ordered Mg0.5Zn0.5Se in P3m1, no. 156, -1.5% biaxial strain in the (0001) plane
functional: PBE
theoretical smallest direct gap: 1.710 eV

layered alpha-lithium aluminate, -4.5% uniaxial strain along [0001]
functional: HSE06@PBE
theoretical smallest direct gap: 8.450 eV

Sc3In2GaN6 in C2/m
functional: PBE
theoretical smallest direct gap: 0.834 eV

ordered Mg0.5Cd0.5S in P-4m2, no. 115, +2% biaxial strain in the (001) plane
functional: PBEsol+D3
theoretical smallest direct gap: 2.105 eV

rock-salt AgCl in Fm-3m, at 4 GPa
functional: LDA
theoretical smallest direct gap: 3.380 eV
experimental value: AgCl (Fm-3m) at ambient pressure: smallest direct gap 5.1 eV (roughly, at an unstated temperature, from the absorption edge)

Ga2PAs in P3m1, (11-20) surface, 3.9 Å film
functional: HSE06@PBE
theoretical smallest direct gap: 2.570 eV
experimental value: GaP0.5As0.5 (alloy, F-43m): smallest direct gap 2.04 eV (polycrystal, 1e+17 carriers per cm³, 300 K, electroreflectance)

tetragonal calcium carbide, +3% uniaxial strain along [110], other dimensions held
functional: PBEsol+D3
theoretical smallest direct gap: 2.078 eV

CuAu-ordered Ga0.5Al0.5N
functional: PBEsol
theoretical smallest direct gap: 2.799 eV

loellingite iron diarsenide
functional: HSE06
theoretical smallest direct gap: 1.624 eV

zinc-blende SiGe in F-43m, -1% biaxial strain in the (001) plane
functional: PBE
theoretical smallest direct gap: 1.369 eV

layered perovskite potassium tetrafluorozincate
functional: HSE06@PBE
theoretical smallest direct gap: 8.040 eV

B2NP (11-20) surface in P3m1, no. 156, 8.7 Å film
functional: HSE06
theoretical smallest direct gap: 1.809 eV

Cs3TiF7 in P4/mbm, no. 127, -1.2% biaxial strain in the (001) plane
functional: PBE
theoretical smallest direct gap: 3.129 eV

Sr2ZnN2 in I4/mmm, no. 139
functional: HSE06@PBE
theoretical smallest direct gap: 1.761 eV

InGaAl2N4 in I-4, no. 82
functional: mBJ
theoretical smallest direct gap: 3.118 eV

cubic diamond (carbon)
functional: optB86b-vdW
theoretical smallest direct gap: 5.604 eV
experimental value: smallest direct gap 7.12 eV (diamond, onset of direct absorption, natural diamond, optical absorption)